Calculated properties

MoPt5 in P4/mmm by PBEsol => volume 15.0 Å³/atom
GaS in P42/m by r2SCAN+rVV10 => volume 33.8 Å³/atom; vs expt.: GaS (P63/mmc): volume = 21.57 Å³/atom (diffraction)